Simulation summary

| Crystal | Symmetry | System | lab value | Functional | Remark | Atomic volume [A^3/atom] |
|---|---|---|---|---|---|---|
| cubic MgO$_{2}$ | - | - | - | r²SCAN | - | 9.4 |
| PtTe$_{2}$ | Pnma, no. 62 | - | PtTe2 (P-3m1): volume 24.43 Å³/atom (diffraction) | PET-OMAD-S (machine-learned potential) | - | 24.6 |
| AlGa$_{2}$InSb$_{4}$ | R3m, no. 160 | - | - | vdW-DF | - | 33.8 |
| TiS$_{2}$ | P-3m1, no. 164 | spin-restricted | TiS2 (P-3m1): volume 18.96 Å³/atom (diffraction) | r²SCAN | - | 20.2 |
| GeCl$_{3}$ | R-3, no. 148 | under 3 GPa | - | rev-vdW-DF2 | - | 24.8 |
| Ge$_{4}$Te$_{3}$Se | R3m, no. 160 | - | - | GGA-PBEsol | - | 25.4 |
| BaAlBr6 | Fm-3m | at 6 GPa | - | r²SCAN | - | 37.3 |
| A15 Nb3Pt | Pm-3n | - | volume 16.96 Å³/atom (diffraction) | GGA-PBEsol | - | 16.9 |
| VMn2Ga5 | I4/mmm | - | - | r²SCAN | - | 14.4 |
| CrCo4 | I4/m | - | - | GGA-PBEsol | doubtful | 10.3 |
| Ga$_{2}$Cu$_{2}$YMg | P-3m1, no. 164 | - | - | rev-vdW-DF2 | - | 17.4 |
| Sc$_{4}$PS$_{4}$ | I4/m, no. 87 | - | - | r²SCAN | - | 19.9 |